Crystal; Symmetry; System; Theory; Remark; Result; observed
La2Fe2P2N; C2/m, #12; -; PBEsol+DMFT; -; electronic specific-heat coefficient γ 18.312 mJ/(mol K²); -
CmIr3P; I4mm; -; DFT (r2SCAN); -; "hull distance 0.0 meV atom⁻¹; atomisation energy per atom 6.52 eV/atom; density of states at the Fermi level 0.56 per eV per atom; Sommerfeld constant without mass enhancement 1.59 ×10⁻⁴ k_B/K per atom; crystallographic density Dx 16.83 g/cm³; total magnetization 6.75 μB per formula unit"; -
Mn3Fe3Si2; R3m; -; DFT (r2SCAN); -; "hull distance 73 meV atom⁻¹; atomisation energy per atom 4.32 eV/atom; density of states at the Fermi level 0.50 per eV per atom; Sommerfeld constant without mass enhancement 9.36 mJ/(mol K²); crystallographic density Dx 6.77 g/cm³"; -
titanium gallium carbide (Ti4GaC2); Cmcm, #63; -; DFT (r2SCAN); -; "hull distance 36 meV atom⁻¹; atomisation energy per atom 6.06 eV/atom; density of states at the Fermi level 0.50 per eV per atom; Sommerfeld constant without mass enhancement 8.26 mJ/(mol K²); crystallographic density Dx 5.21 g/cm³"; -
intermetallic LaYCu4; Immm, #71; -; DFT (r2SCAN); -; "hull distance 11 meV atom⁻¹; atomisation energy per atom 4.15 eV/atom; density of states at the Fermi level 0.54 per eV per atom; Sommerfeld constant without mass enhancement 7.56 mJ/(mol K²); crystallographic density Dx 6.88 g/cm³"; -
Ni3GeTe4; I-42m; -; PBEsol+DMFT; -; electronic specific-heat coefficient γ 19.960 mJ/(mol K²); -
strontium bismuth aluminum selenide (Sr2BiAlSe5); Cmc21, #36; -; r²SCAN+rVV10; -; "heat capacity at 50 K and constant volume 95.4 J/(mol K); heat capacity at 100 K and constant volume 163.8 J/(mol K); heat capacity at 200 K and constant volume 203.4 J/(mol K); heat capacity at 298 K and constant volume 214.2 J/(mol K); heat capacity at 600 K and constant volume 221.4 J/(mol K); heat capacity at 1000 K and constant volume 223.2 J/(mol K)"; -
glassy Ag0.039Sb0.336Te0.625; -; -; r²SCAN+rVV10; a learned potential made the glass; "vibrational entropy at 300 K 6.15 k_B per atom; phonon zero-point energy 16.6 meV atom⁻¹"; -
YRhTe; F-43m; -; DFT (r2SCAN); -; "lowest q = 0 optical phonon frequency ν_opt (minus sign if imaginary) 135.7 cm⁻¹; average linear thermal expansion coefficient at room temperature 10.77 10⁻⁶/K; Gruneisen gamma at room temperature 1.969; CP(T = 300 K) 73.38 J/(mol K); S_298.15 111.54 J/(mol K)"; -
tantalum vanadium carbide (TaV3C4); Pm-3m, #221; -; PBEsol+DMFT; -; electronic specific-heat coefficient γ 12.128 mJ/(mol K²); -
Na3Gd(BO3)2; P21/c, #14; -; DFT (r2SCAN); -; "heat capacity at 50 K and constant volume 40 J/(mol K); heat capacity at 100 K and constant volume 107 J/(mol K); heat capacity at 200 K and constant volume 176 J/(mol K); heat capacity at 298 K and constant volume 212 J/(mol K); heat capacity at 600 K and constant volume 263 J/(mol K); heat capacity at 1000 K and constant volume 283 J/(mol K)"; -
Hf2TiInN; P4/mmm; -; DFT (r2SCAN); -; "hull distance 75 meV atom⁻¹; atomisation energy per atom 5.82 eV/atom; density of states at the Fermi level 0.32 per eV per atom; Sommerfeld constant without mass enhancement 3.75 mJ/(mol K²); crystallographic density Dx 10.63 g/cm³; E_form (SOC) -0.903 eV/atom"; -
hafnium ruthenium germanide (HfRu2Ge); P4/mmm, #123; -; PET-OMAD-S (machine-learned potential); -; "lowest q = 0 optical phonon frequency ν_opt (minus sign if imaginary) 117.1 cm⁻¹; average linear thermal expansion coefficient at room temperature 7.964 10⁻⁶/K; in-plane (⊥ c) coefficient of linear thermal expansion at room temperature 6.609 10⁻⁶/K; c-axis coefficient of thermal expansion (CTE) at room temperature 10.67 10⁻⁶/K; Gruneisen gamma at room temperature 1.974; CP(T = 300 K) 95.36 J/(mol K)"; -
Co4Pt4Ni; I4/mmm; (100) surface, 7.9 Å film; PBEsol+DMFT; -; electronic specific-heat coefficient γ 190.35 mJ/(mol K²); -
zincblende gallium phosphide (GaP); -; -; DFT (r2SCAN); -; "300 K volume 20.39 A^3/atom; theoretical density at a temperature of 300 K 4.10 g/cm³; static-lattice bulk modulus 88 GPa; 0 K bulk modulus 86 GPa; 300 K bulk modulus 86 GPa; constant-pressure heat capacity at room temperature 43.6 J/(mol K)"; volume 20.24 Å³/atom (diffraction), density 4.138 g/cm³ (cubic, 300 K), bulk modulus 88.7 GPa (zincblende), heat capacity 43.8 J/(mol K) (cubic)
glassy Te0.79Se0.21; -; -; r²SCAN+rVV10; a learned potential made the glass; "vibrational entropy at 300 K 6.09 k_B per atom; phonon zero-point energy 17.2 meV atom⁻¹"; -